Simulation summary

According to r2SCAN, the (110) surface of ScFe4Al in F-43m (ending in half a plane of Fe over ScFe2Al) has an on-site magnetic moment μ of the outermost Fe atoms of 2.83 Bohr magnetons and an on-site magnetic moment μ of the outermost Sc atoms of 0.46 Bohr magnetons. At the r2SCAN level, Y4GeAs3 in Pm-3m shows a cell volume per atom of 24.8 A^3/atom. At the r2SCAN+rVV10 shifted to the HSE06 gap level, Fr2EuH4 in #139 shows a calculated E_onset − E_g of 0.00 eV, a threshold energy for direct absorption of 10 per micrometer of 1.84 eV, a 589 nm absorption coefficient due to k-conserving transitions of 8.6 per μm and an ideal solar cell efficiency for a 0.5 μm thick absorber with direct absorption only of 26.4 %. According to rev-vdW-DF2, TeSeO4 in #26 has a cell volume per atom of 14.6 A^3/atom. In experiments on TeSeO4 (P1), the volume is 15.14 Å³/atom (diffraction). At the r2SCAN + spin-orbit coupling level, LiBBr4 in P-42c shows a spin-splitting energy ΔE (VB) of 0.00 meV and a conduction-band spin splitting of 0.00 meV. At the r2SCAN shifted to the HSE06 gap level, AlVMoO7 in #62 shows a refractive index extrapolated to infinite wavelength of 1.95, an optical permittivity ε_opt of 3.80, a real refractive index (589 nm) of 2.00, a static electronic birefringence of 0.057, a birefringence at a wavelength of 589 nm of 0.073 and an Abbe number (ν_d) of 25. According to r2SCAN, Sc3PdIn3Ge2 in #189 has a stiffness matrix element C11 of 126 GPa, a stiffness matrix element C12 of 85.8 GPa, a stiffness matrix element C13 of 64.0 GPa, a stiffness matrix element C33 of 144 GPa and a stiffness matrix element C44 of 58.8 GPa. At the r2SCAN+rVV10 level, BaCaIrGa in #160 shows a mean net atomic charge of Ba from Bader analysis of 0.96 e, a mean net atomic charge of Ca from Bader analysis of 0.98 e, a mean net atomic charge of Ir from Bader analysis of -1.88 e and a mean net atomic charge of Ga from Bader analysis of -0.06 e. At the r2SCAN level, NaTmS2 in #166 shows a cell volume per atom of 21.9 A^3/atom. Experimentally, it has a volume of 21.88 Å³/atom (293 K, diffraction). At the r2SCAN+rVV10 shifted to the HSE06 gap level, C6H4Cl2CoN2 in Pnma shows a refractive index extrapolated to infinite wavelength of 1.72, an optical permittivity ε_opt of 2.96, a real refractive index (589 nm) of 1.75, a static electronic birefringence of 0.284, a birefringence at a wavelength of 589 nm of 0.302 and an Abbe number (ν_d) of 33. According to r2SCAN, Na3MnO4 in I-42m has a formation energy per atom of -1.85 eV per atom. According to r2SCAN+rVV10, CaY2Sb2 in #127 has a density of electronic states at ε_F of 0.25 per eV per atom. According to PBEsol, PdTl2F6 in Fm-3m (-1.5% uniaxial strain along [110]) has a cell volume per atom of 17.2 A^3/atom. At the r2SCAN level, Nb2Au in #129 shows a real permittivity ε′ at 633 nm of 0.11 and an imaginary dielectric function ε_2(633 nm) of 31. According to r2SCAN, α-LiAlSi2O6 has a ρ_calc of 3.17 g/cm³, a formation energy ΔE_cp relative to the most competing phases of 7 meV/atom and an energy of cohesion of 6.18 eV per atom. Experiment gives it a density of 3.13 g/cm³ (spodumene). At the r2SCAN level, ThMgHg in #189 shows a formation energy per atom of -0.31 eV per atom. According to r2SCAN, monoclinic Rb2MoO4 has a bulk modulus K of 29 GPa. According to r2SCAN0, SbSeI in #62 has a formation energy per atom of -0.36 eV per atom. In the lab, it shows a formation enthalpy of -22.3 kcal/mol (vapour pressure measurement). At the r2SCAN level, CeO in #225 (remark: the magnetic order is undecided) shows a magnetization M of 0.00 μB per atom. According to r2SCAN with HSE06 band edges, the Mg vacancy (V_Mg) in Li2MgSi in #215 (site 3c at 0 0.5 0.5, in the growth that favours it most) has a formation energy E_f of the defect with charge 0 for a Fermi level at the top of the valence band of 0.10 eV, a formation energy E_f of the defect with charge -1 for a Fermi level at the top of the valence band of 0.11 eV and a formation energy E_f of the defect with charge -2 for a Fermi level at the top of the valence band of 0.13 eV. At the r2SCAN+rVV10 level, SnGeS2 in P21/m shows a mean net atomic charge of Sn from Bader analysis of 1.01 e, a mean net atomic charge of Ge from Bader analysis of 0.87 e and a mean net atomic charge of S from Bader analysis of -0.94 e. At the r2SCAN+D3(BJ)-ATM level, Rh2In5 in #12 shows a density of states within about 0.4 eV of the Fermi energy of 0.311 states/eV per atom. At the r2SCAN+rVV10 level, K3SmAs2S8 in #15 shows a per-atom electron population of the occupied K(3p) states of 6.0, an occupied K 3p band centre relative to the VBM of -12.83 eV, a per-atom electron population of the occupied Sm(5d) states of 1.8, a per-atom electron population of the occupied As(4s) states of 1.4, an occupied As 4s band centre relative to the VBM of -12.90 eV and a per-atom electron population of the occupied As(4p) states of 2.7. At the r2SCAN level, Ba4RuIr2O10 in #36 shows a per-atom electron population of the occupied O(2p) states of 5.0 and an occupied O 2p band centre relative to the VBM of -3.89 eV. At the r2SCAN + spin-orbit coupling level, PbSnBr4 in #12 shows a spin-splitting energy ΔE (VB) of 0.00 meV, a spin-splitting parameter α of the valence band of 0.00 eV Å, a conduction-band spin splitting of 0.00 meV and a spin-splitting coefficient α_CB of 0.00 eV Å. According to r2SCAN, YZn11Si in #12 has a cell volume per atom of 15.2 A^3/atom. At the r2SCAN+rVV10 level, the (10-1) facet of Bi2O2(SO4) in #15 (remark: about 0.9 eV more on a face of like energy) shows a CBM depth below vacuum (semi-local functional) of 2.71 eV and a surface IE (semilocal DFT) of 6.03 eV. According to PET-OMat-S (machine-learned potential), NbW3Mo2 in #123 has a frequency of the lowest Γ-point optical mode (negative values denote imaginary frequencies) of 93.38 cm^-1. According to r2SCAN, DyIr3B2 in #191 has a wavelength of the dip in reflectivity of 690 nm and a minimum reflectance of the dip of 51 %. At the HSE06 level, TiRuOsGe in #216 shows a calculated lowest direct bandgap of 1.27 eV, a calculated band gap including spin-orbit coupling of 0.65 eV and a calculated minimum direct band gap with spin-orbit coupling of 1.23 eV. According to r2SCAN, Fr4Mg3H10 in Cmce has an average QTAIM atomic volume of Fr of 41.5 Å^3, an average QTAIM atomic volume of Mg of 6.1 Å^3 and an average QTAIM atomic volume of H of 14.5 Å^3. According to HSE06, CsPuVI6 in #149 has a largest sphere-integrated Pu moment magnitude of 4.91 Bohr magnetons and a largest sphere-integrated V moment magnitude of 2.70 Bohr magnetons.